First-principles data

Compound & Symmetry & System & Method & Remark & Result & observed \\
\hline
Hg3O2(SO4) & No. 144 & - & DFT (r2SCAN) & - & theoretical derivative of the band gap with respect to ln V 0.97 eV; theoretical volume deformation potential of the minimum direct band gap 3.98 eV & - \\
Cu20Fe2O13 & No. 5 & - & r2SCAN+U & - & bulk modulus 86 GPa & - \\
NbV2 & No. 227 & - & hybrid DFT (HSE06) & - & lowest Γ-point phonon frequency excluding acoustic modes (imaginary reported as negative) 179.3 cm^-1 & - \\
fluorite CaF2 & - & V_{Ca}-H_{i} associate & DFT (r2SCAN) & - & (0/1-) thermodynamic transition level above the valence band edge 0.52 eV & - \\
YAsS & No. 62 & positive charge carriers (holes) & r2SCAN + SOC & The undoped crystal's own electrons and holes change the coefficient by 10 μV/K or more up to 10¹⁹ per cm³ at 300 K, up to 10¹⁹ at 600 K and up to 10²⁰ at 900 K, and the second set's often at heavier doping and lower temperature too. Those values, of which some even have their sign reversed, hang on the gap, and on giving electrons and holes the same relaxation time. r2SCAN usually makes a gap too narrow & maximum S²σ/τ at 900 K for abs(S) ≥ 100 μV/K 84 ×10¹⁰ W/(m K² s) & - \\
MgZnS2 & P-4m2 & interstitial H & the study of a defect (r2SCAN, against HSE06's band edges) & - & ΔEf of the defect at midgap under optimal growth conditions for its formation 1.80 eV & - \\
wurtzite AlN & - & Ca_{Al}-Li_{Al} associate & hybrid DFT (HSE06) & shallow levels aren't counted & lower limit of the stable charge-state range -3 e & - \\
Eu2IrH5 & No. 107 & - & r2SCAN shifted to the HSE06 gap & - & n(0) 3.17; clamped-ion dielectric permittivity ε(∞) 10.1; refractive index at a wavelength of 589 nm 2.55; long-wavelength birefringence 0.027; birefringence at a wavelength of 589 nm 0.191; photon energy hν at the 1 per micron onset of direct absorption 1.06 eV & - \\
CaScGa2Al2 & P-3m1 & - & DFT (r2SCAN) & - & absolute value of the nuclear quadrupole coupling constant of scandium 2.44 MHz; highest-frequency Sc NQR line 0.523 MHz; zz component of the Ga electric-field-gradient tensor in its principal axis system 5.14 ×10²¹ V/m²; asymmetry parameter η of the Ga EFG tensor 0.00; absolute value of the nuclear quadrupole coupling constant of gallium 21.2 MHz; highest-frequency Ga NQR line 10.6 MHz & - \\
CuAu-ordered InGaP2 & No. 115 & Cr_{Ga}, at the chemical potential limit most favorable to the defect & r2SCAN with HSE06 band edges & - & ΔEf(q = +2) with the Fermi energy at the VBM 1.57 eV; ΔEf(q = +1) with the Fermi energy at the VBM 0.95 eV; ΔEf(q = 0) with the Fermi energy at the VBM 1.26 eV; ΔEf(q = -1) with the Fermi energy at the VBM 2.22 eV; ΔEf(q = -2) with the Fermi energy at the VBM 4.07 eV & - \\
Li2LuBiTe4 & No. 10 & - & DFT-PBEsol & - & polycrystalline transverse sound velocity 1.780 km s⁻¹; Debye temperature from elastic wave velocities 194.4 K & - \\
Hf2Ge (101) [I4/mcm] on a Rb2S3 (100) [Cmc21] substrate & - & - & r2SCAN+rVV10 with HSE06 band edges & this method failed a lab check: a barrier's change between two metals on one substrate & φBn 1.31 eV; φBp 1.08 eV & - \\
BaBe2Si2O7 & No. 31 & P_{Si}, at the chemical potential limit most favorable to the defect & r2SCAN with HSE06 band edges & further charges may be stable & defect formation energy with EF halfway between the VBM and CBM 0.17 eV & - \\
Nb5WMo6 & Immm & - & DFT (r2SCAN) & - & C_abs/V of a small sphere in water (400–700 nm) 11 μm²/μm³; C_abs/V of a small sphere in water (700–1350 nm) 3.8 μm²/μm³ & - \\
GaAlSb2 & R3m & - & G0W0@r2SCAN (with r2SCAN's spin-orbit coupling added) & - & minimum vertical band gap from one-shot GW with spin-orbit coupling 0.98 eV; theoretical G₀W₀+SOC gap difference Eg(direct) − Eg(fundamental) 0.00 eV & - \\
Sr5Nb5O17 & No. 58 & (100)-oriented surface, 3 O (out of 5 O) termination above 2 O (out of 5 O), O, Sr, Nb, Sr3Nb3O5, Nb, Sr, O and 5 O & DFT (r2SCAN) & - & γ_surf 1.2 J/m2 & - \\
TbTmSi2O7 & C2 & - & DFT (r2SCAN) & - & cell volume per atom 13 A^3/atom & - \\
ZrTaAu & No. 129 & - & DFT (r2SCAN) & - & avg. Im ε_inter for λ from 800 to 2500 nm 28 & - \\
MnRh5 & No. 38 & - & r2SCAN + SOC & - & MAE density 0.72 MJ/m³; magnetocrystalline anisotropy (MCA) 0.37 meV per magnetic atom & - \\
ScAl3C3 & No. 194 & - & DFT (r2SCAN) & - & valence-band hole effective mass within the ab plane 1.1 m_e; hole effective mass along the c axis 0.16 m_e & - \\
TaCoRuPt & Pmmm & - & DFT (r2SCAN) & - & absolute value of the nuclear quadrupole coupling constant of cobalt 30.4 MHz; highest-frequency Co NQR line 5.98 MHz; zz component of the Ru electric-field-gradient tensor in its principal axis system 6.27 ×10²¹ V/m²; asymmetry parameter η of the Ru EFG tensor 0.70; absolute value of the nuclear quadrupole coupling constant of ruthenium 69.7 MHz; highest-frequency Ru NQR line 19.4 MHz & - \\
Tm3PbC & No. 221 & - & DFT (r2SCAN) & - & ε2 at 0.5 eV excluding the intraband (Drude) term 2.4; ε2 at 0.75 eV excluding the intraband (Drude) term 4.5; ε2 at 1 eV excluding the intraband (Drude) term 13; ε2 at 1.25 eV excluding the intraband (Drude) term 13; ε2 at 1.5 eV excluding the intraband (Drude) term 16; ε2 at 2 eV excluding the intraband (Drude) term 17 & - \\
tetragonal double perovskite Sr2CdWO6 & - & - & DFT (r2SCAN) & has imaginary modes; without LO-TO splitting & highest Γ-point phonon frequency 838 cm^-1 & Sr2CdWO6 (P21/c): highest zone-centre phonon 824 cm⁻¹ (powder, Raman) \\
K2AgVCl6 & No. 12 & - & r2SCAN+U+rVV10 & - & zz component of the K electric-field-gradient tensor in its principal axis system 0.73 ×10²¹ V/m²; asymmetry parameter η of the K EFG tensor 0.55; absolute value of the nuclear quadrupole coupling constant of potassium 1.07 MHz; highest-frequency K NQR line 0.559 MHz; zz component of the Ag electric-field-gradient tensor in its principal axis system -4.53 ×10²¹ V/m²; asymmetry parameter η of the Ag EFG tensor 0.16 & - \\